Computed values

ordered SrPb2Sb1.5As0.5 (space group Cm) | DFT-r2SCAN (remark: without LO-TO splitting) | highest Γ-point phonon frequency: 153 1/cm
TaAs (space group I41md) | PET-OMat-S (machine-learned potential) (remark: without LO-TO splitting) | highest Γ-point phonon frequency: 254 1/cm; vs experiment: highest zone-centre phonon = 261 cm⁻¹ (at room temperature, by polarised Raman scattering, on a single crystal)